First-principles data

chalcopyrite AgAlSe2 (I-42d), temperature: 300 by PET-OMAD, anharmonic (SCPH), at 300 K, on a structure that the potential relaxed and DFT didn't -> mean atomic volume at 300 K by SCPH with a machine-learned force field (MLFF) 24.22 A^3/atom, S_vib (300 K, SCPH, MLIP) 151.6 J/(mol K); vs measured: volume 23.83 Å³/atom (diffraction)
BaZrN₂ (P4/nmm, #129), temperature: 300 by PET-OMAD, anharmonic (SCPH), at 300 K, on a structure that the potential relaxed and DFT didn't -> mean atomic volume at 300 K by SCPH with a machine-learned force field (MLFF) 18.01 A^3/atom, S_vib (300 K, SCPH, MLIP) 104.0 J/(mol K)